Laboratory data

[lab-measured] Sr3LiRuO6 (R-3c, hexagonal axes, Z = 6, diffraction): cell volume = 891.1 Å³
[lab-measured] Mn2SiP4O14 (C2/c, Z = 4, diffraction): cell volume = 1037 Å³
[lab-measured] LiGaGe (hexagonal, P63mc, Z = 2): cell volume = 102.3 Å³
[lab-measured] ScCr6Ge6 (HfFe6Ge6 type, P6/mmm, Z = 1): cell volume = 185.5 Å³